Crystal	Symmetry	Case	Method	Remark	Result	experimental value
manganese hexafluorotitanate	R-3	-	r2SCAN+U	-	density 3.21 g/cm³; energy above competing phases -68 meV/atom	MnTiF6 (VF3 type, R-3c): density 3.09 g/cm³ (powder, X-ray density)
W<sub>4</sub>SiB<sub>4</sub>	Immm	non-spin-polarized	DFT-PBE	-	calculated band gap 0.00 eV	-
FeO(OH)·H<sub>2</sub>O	P2<sub>1</sub>	-	r2SCAN+U+rVV10	-	density 3.44 g/cm³; energy above competing phases 42 meV/atom	Fe(OH)3 (monoclinic): density 3.12 g/cm³ (298 K)
Pt<sub>5</sub>Y	F-43m	-	DFT-r2SCAN	-	density 16.95 g/cm³; cohesive energy 6.09 eV/atom; states at Fermi level 0.849 per eV per atom	-
NaZn2GaO4	Pmn21	-	DFT-r2SCAN	-	formation energy -1.84 eV per atom	-
Mo<sub>3</sub>Ta<sub>2</sub>B<sub>4</sub>	P-6m2	-	DFT-PBE	-	calculated band gap 0.00 eV	-
Zr2ReTc3	R-3m	-	DFT-r2SCAN	-	density 10.72 g/cm³; energy above competing phases 27 meV/atom; cohesive energy 6.63 eV/atom; states at Fermi level 1.17 per eV per atom	-
magnesium oxide	-	biaxial ε<sub>∥</sub> = +1%, (110) plane	rigid-ion Morse (force field)	-	volume 9.7 Å³ per atom	unstrained MgO (Fm-3m): volume 9.35 Å³/atom (300 K, diffraction)
ZnTe with 11% ZnSe, doped with 10^17.62 cm⁻³ P, grown at 1000 °C with anion share 0.31	-	-	HSE (33% exact exchange) defect energies with mass action	in holes, at the solubility limit	log10 of the doping limit per cm³ 19.04	-
As2S3	P21/c	sheet, 1 layer	MACE-MPA-0+D3(BJ) (machine-learned potential)	-	cleavage energy 0.34 J/m²	-
AlN incorporating 1% GaN and 10^15.8 magnesium atoms per cm³, grown at 1250 °C with anion share 0.9 under a hydrogen pressure of 10^0 bar and subsequently heat-treated at 800 °C	-	-	VASP (PBEsol with hybrid band edges)	hydrogen from H2 or its compound with the anion, whichever gives it the lower chemical potential	acceptor level 1.21 eV	-
L12 Ga<sub>3</sub>Sc	-	-	DFT-r2SCAN	-	electrons' mean free path at 300 K 8.086 nm	-
TiCrAgS<sub>4</sub>	Imma	-	DFT-r2SCAN	-	largest atomic moment 2.77 μB; magnetisation 0.00 T; lead of parallel spins over the best other order -7 meV per magnetic atom	-
Al<sub>8</sub>Cu<sub>9</sub>Y<sub>2</sub>	R-3m	-	DFT-PBE	-	density 5.59 g/cm³; energy above competing phases 29 meV/atom; cohesive energy 3.91 eV/atom; states at Fermi level 0.39 per eV per atom	-
TaC on 2.5 nm HfO2 and 0.5 nm SiO2, oxygen plane with 3 C, contact plane with 2 W, second plane with 1 N	-	-	DFT-PBE	-	work of separation 8.46 J/m²	-
InRhLi<sub>2</sub>	F-43m	-	r2SCAN+rVV10	-	formation energy -0.38 eV per atom	-